First-principles data

r2SCAN with HSE06 band edges gives a Se-on-P antisite defect (SeP) in HgGa₄P₄Se (R3m, rhombohedral) (Wyckoff position 3a at (0, 0, 0.05), chemical potentials most favourable to the defect) (remark: further charges may be stable) a formation energy in the +1 charge state with the Fermi level at the valence band maximum of -0.17 eV and a formation energy in the -1 charge state with the Fermi level at the valence band maximum of 2.96 eV.
r2SCAN+U gives CrRhSnO6 (P42nm) a 3d-projected local density of states at the Fermi level per eV per chromium atom of 0.12, a 4d-projected local density of states at the Fermi level per eV per rhodium atom of 0.12, a 5s-projected local density of states at the Fermi level per eV per tin atom of 0.002, a 5p-projected local density of states at the Fermi level per eV per tin atom of 0.002 and a 2p-projected local density of states at the Fermi level per eV per oxygen atom of 0.040.
r2SCAN predicts that Fr2AgF8 (I4/mmm) has an energy offset ΔE to the next same-spin valence band of 0.99 eV.
r2SCAN predicts that Ti2CrAl (P4/mmm) has an average Bader volume per Ti atom of 11.7 Å3, an average Bader volume per Cr atom of 17.3 Å3 and an average Bader volume per Al atom of 19.8 Å3.
r2SCAN+rVV10 shifted to the HSE06 gap gives Sn₂SeI₂ (R3̄m, rhombohedral) a computed offset of the absorption onset above the band gap of 0.57 eV, an optical absorption edge at 10 μm⁻¹ (direct transitions only) of 2.04 eV, an optical absorption coefficient for vertical transitions at a wavelength of 589 nm of 13 per μm and an ideal PCE at 0.5 μm absorber thickness (direct transitions only) of 21.6 %.
r2SCAN gives cubic Laves phase ZrCo₂ a μ0M of 0.56 T and a P(EF) of 33 %.
r2SCAN+rVV10 gives C₂₀H₃₂CdN₄O₆S₂ (P1̄, triclinic) a stiffness matrix element C24 of 5.2 GPa, a stiffness matrix element C25 of 1.4 GPa, a stiffness matrix element C26 of 2.2 GPa, a stiffness matrix element C34 of 9.2 GPa, a stiffness matrix element C35 of -1.0 GPa and a stiffness matrix element C36 of 3.2 GPa.
r2SCAN predicts that Au₆SnSb₂ (Fdd2, orthorhombic) has a nearest-neighbour bond length d(Au–Sb) of 2.71 Å, a nearest-neighbour bond length d(Au–Sn) of 2.74 Å and a shortest Au–Au bond length of 2.76 Å.
HSE06 gives Cu₂MgSiSe₄ (Pmn2₁, orthorhombic) a computed bandgap energy of 2.10 eV.
r2SCAN+rVV10 predicts that Ba₂GaSbAs (P2₁/m, monoclinic) has a plasma energy ħω_p of 2.29 eV, a vF,rms of 4.23 ×10⁵ m/s, a bulk resistivity × electron mean free path of 41.4 ×10⁻¹⁶ Ω m², a lowest plasma frequency ωp of 0.69 eV, a largest principal plasma frequency of 3.67 eV and a ρλ along the most favorable axis of 16.5 ×10⁻¹⁶ Ω m².
r2SCAN predicts that NaBaScF₆ (P3̄1c, trigonal) has a computed minimum vertical gap between the valence and conduction bands of 7.84 eV.
r2SCAN gives Pt substituting for Cu in CuBC4N4 (P-43m) (1 in 4) a net μ_spin per cell of 1 μ_B and a maximum spin magnetic moment on a single atom of 0.661 μ_B.
HSE06 gives SrP₈N₁₄ (Cmcm, orthorhombic) a computed minimum vertical gap between the valence and conduction bands of 5.58 eV and a computed band gap in the presence of spin-orbit coupling of 5.58 eV.
r2SCAN+rVV10 with HSE06 band edges predicts that a Re dopant on a Mo site (ReMo) in WMoSe₄ (Cmm2, orthorhombic) (optimal growth conditions for forming the defect) has a formation energy in the +1 charge state with the Fermi level at the valence band maximum of -0.10 eV and a formation energy in the 0 charge state with the Fermi level at the valence band maximum of 1.20 eV.
r2SCAN+rVV10 predicts that SeS2 (C2) has an electric field gradient (EFG) Vzz at selenium nuclei of -66.4 ×10²¹ V/m², a ηQ(Se) of 0.34, an electric field gradient (EFG) Vzz at sulfur nuclei of -26.4 ×10²¹ V/m², a ηQ(S) of 0.50, a magnitude of CQ(S) of 44.3 MHz and a max. NQR freq. (S) of 23.1 MHz.
When LaC2 (I4/mmm) is measured, the density is 5.25 g/cm³ (tetragonal) and the bulk modulus is 76.3 GPa (tetragonal CaC2-type, 300 K, synchrotron powder XRD in diamond anvil cell). r2SCAN predicts that tetragonal lanthanum carbide has an elastic shear modulus of 38.6 GPa, an E of 102 GPa, a negative ratio of transverse to axial strain of 0.32, a mass density of 5.26 g cm⁻³, a bulk modulus under hydrostatic loading of 93.3 GPa and an AU of 5.0.
r2SCAN+U predicts that iron cobaltite (Co₂FeO₄) (Imma, orthorhombic) has a hole effective mass along [010] of 1.2 m_e, a hole effective mass along the a axis of 1.4 m_e and a m*h,∥c of 8.1 m_e.
r2SCAN+rVV10 predicts that Y₇P₃ (P6₃mc, hexagonal) has a worst-axis resistivity scaling figure of merit ρ0 × λ of 66.6 ×10⁻¹⁶ Ω m² and a transport spin polarization Pt of -12 %.
r2SCAN with HSE06 band edges gives Cu vacancy in SrCu2O4 (I41/a) (remark: further charges may be stable) a double donor level (+2/+1) above Ev of 0.75 eV, a double donor level (+2/+1) below Ec of 1.57 eV, a transition level (+1/−1) above Ev of 2.05 eV and a transition level (+1/−1) below Ec of 0.27 eV.
HISS+SOC predicts that LaPdSi₂ (Cmcm, orthorhombic) has a computed bandgap energy of 0.00 eV.
HSE06 with spin–orbit coupling predicts that p-type conduction in SrAgAlF₆ (P3̄1c, trigonal) (remark: The holes are so heavy that they may hop rather than move in bands, which the calculation assumes) has a thermoelectric power at 600 K and a carrier density of 1e+18 cm⁻³ of 877 uV/K, a thermoelectric power at 600 K and a carrier density of 1e+19 cm⁻³ of 678 uV/K, a thermoelectric power at 600 K and a carrier density of 1e+20 cm⁻³ of 480 uV/K and a thermoelectric power at 600 K and a carrier density of 1e+21 cm⁻³ of 280 uV/K.
r2SCAN+U gives RbV(HPO₃)₂ (Cmc2₁, orthorhombic) an occupation n_4p per Rb atom of 6.0, a normalized first moment of the occupied Rb 4p projected density of states about the VBM of -10.14 eV, an occupation n_3d per V atom of 3.0, a normalized first moment of the occupied V 3d projected density of states about the VBM of -2.49 eV, an occupation n_1s per H atom of 1.1 and a normalized first moment of the occupied H 1s projected density of states about the VBM of -5.57 eV.
r2SCAN shifted to the HSE06 gap predicts that KFeP₂S₇ (C2, monoclinic) has an index of refraction at 589 nm almost perpendicular to the ab-plane of 2.30, an index of refraction for b-polarized light (589 nm) of 2.59 and an index of refraction at 589 nm along a principal axis tilted 7° from a of 2.71.
r2SCAN gives ZrRhIrAl (F4̄3m, cubic) a spectral position of the reflectivity minimum of 500 nm and a dip reflectance of 32 %.